{"formula": "3R-CaSi2", "sg": "R-3m", "xc": "DFT-PBEsol", "formation energy per atom [eV atom⁻¹]": -0.4, "expt.": "CaSi2 (C12, R-3m): formation enthalpy -151 kJ/mol, or -0.522 eV/atom (298 K)"}
{"formula": "AlY₂", "sg": "No. 62", "xc": "DFT-PBEsol", "formation energy per atom [eV atom⁻¹]": -0.3}
{"formula": "AcNi₂SrO₆", "sg": "No. 225", "xc": "DFT (r2SCAN)", "formation energy per atom [eV atom⁻¹]": -2.1}
{"formula": "MgBe2N2", "sg": "P-3m1", "xc": "DFT (r2SCAN)", "formation energy per atom [eV atom⁻¹]": -1.2}
{"formula": "U₃Sb₂N₂", "sg": "No. 139", "xc": "DFT-PBE", "formation energy per atom [eV atom⁻¹]": -0.9}
{"formula": "MoAl3", "sg": "I4/mmm", "xc": "DFT-PBE", "formation energy per atom [eV atom⁻¹]": -0.3}
{"formula": "BeCO₃ (beryllium carbonate)", "sg": "No. 152", "xc": "r2SCAN0", "formation energy per atom [eV atom⁻¹]": -2.1, "expt.": "BeCO3 (phase not stated): formation enthalpy -245 kcal/mol, or -2.12 eV/atom (298.15 K)"}
{"formula": "Al₂BaSb₂O₇", "sg": "No. 155", "xc": "DFT (r2SCAN)", "formation energy per atom [eV atom⁻¹]": -2.5}
{"formula": "BeNaAs", "sg": "No. 187", "xc": "r2SCAN+rVV10", "formation energy per atom [eV atom⁻¹]": -0.5}
{"formula": "VAlLa₂O₆", "sg": "No. 14", "xc": "DFT (r2SCAN)", "formation energy per atom [eV atom⁻¹]": -3.4}
{"formula": "SrLiP", "sg": "No. 194", "xc": "r2SCAN+rVV10", "formation energy per atom [eV atom⁻¹]": -1.2}
{"formula": "TlSe (thallium monoselenide)", "sg": "No. 140", "xc": "HSE06+D3", "formation energy per atom [eV atom⁻¹]": -0.3, "expt.": "formation enthalpy -61 kJ/mol (α, 298.15 K, electrochemical cell)"}
{"formula": "PdPb₂CaO₆", "sg": "No. 65", "xc": "DFT (r2SCAN)", "formation energy per atom [eV atom⁻¹]": -1.4}
{"formula": "CrB-type calcium monosilicide", "xc": "DFT (r2SCAN)", "formation energy per atom [eV atom⁻¹]": -0.6, "expt.": "formation enthalpy -99.2 kJ/mol (at 298 K, from vapour pressures by Knudsen effusion)"}
{"formula": "BaCaTi2O6", "sg": "Pm", "xc": "DFT (LDA)", "formation energy per atom [eV atom⁻¹]": -3.5}
{"formula": "NbCuBa₂O₆", "sg": "No. 139", "case": "no spin", "xc": "DFT (r2SCAN)", "formation energy per atom [eV atom⁻¹]": -2.5}
{"formula": "Cu₂Pt₄Rh₃", "sg": "No. 12", "xc": "r2SCAN+rVV10", "formation energy per atom [eV atom⁻¹]": -0.1}
{"formula": "RuZrGe", "sg": "No. 46", "xc": "DFT-PBE", "formation energy per atom [eV atom⁻¹]": -0.8}
{"formula": "NiPd2Te6", "sg": "P-31m", "xc": "r2SCAN+rVV10", "formation energy per atom [eV atom⁻¹]": -0.3}
{"formula": "NiLi₂At₆", "sg": "No. 162", "xc": "DFT (r2SCAN)", "formation energy per atom [eV atom⁻¹]": -0.5}
{"formula": "ZrWC2", "sg": "P-6m2", "xc": "DFT (LDA)", "remark": "doubtful: it includes the strain energy of another functional's geometry", "formation energy per atom [eV atom⁻¹]": -0.5}
{"formula": "RbTaF₆ (rubidium hexafluorotantalate(V))", "sg": "No. 225", "xc": "DFT (r2SCAN)", "formation energy per atom [eV atom⁻¹]": -3.5}
{"formula": "NbTe₂ (niobium(IV) telluride)", "sg": "No. 166", "xc": "r2SCAN+rVV10", "formation energy per atom [eV atom⁻¹]": -0.5}
{"formula": "Hg8Sb3O4F15", "sg": "P-1", "xc": "DFT (r2SCAN)", "formation energy per atom [eV atom⁻¹]": -1.7}
{"formula": "GaK₃O₃", "sg": "No. 12", "xc": "r2SCAN+rVV10", "formation energy per atom [eV atom⁻¹]": -1.8}
{"formula": "Y₂NH₂", "sg": "No. 164", "xc": "DFT-PBE", "formation energy per atom [eV atom⁻¹]": -1.1}
{"formula": "WCrMn₂O₆", "sg": "No. 1", "xc": "r2SCAN+U", "formation energy per atom [eV atom⁻¹]": -2.1}
{"formula": "Ag₂SrGe₂", "sg": "No. 139", "xc": "DFT (LDA)", "formation energy per atom [eV atom⁻¹]": -0.4}
{"formula": "ZnLu₂PbO₅", "sg": "No. 44", "xc": "r2SCANh", "formation energy per atom [eV atom⁻¹]": -2.7}
{"formula": "CdP₂O₆ (cadmium metaphosphate)", "sg": "No. 162", "xc": "DFT (r2SCAN)", "remark": "doubtful: it includes the strain energy of another functional's geometry", "formation energy per atom [eV atom⁻¹]": -2.0}
{"formula": "PtBa", "sg": "No. 194", "xc": "DFT-PBEsol", "formation energy per atom [eV atom⁻¹]": -0.7}
{"formula": "VCoP", "sg": "Pnma", "xc": "DFT-PBE", "formation energy per atom [eV atom⁻¹]": -0.8}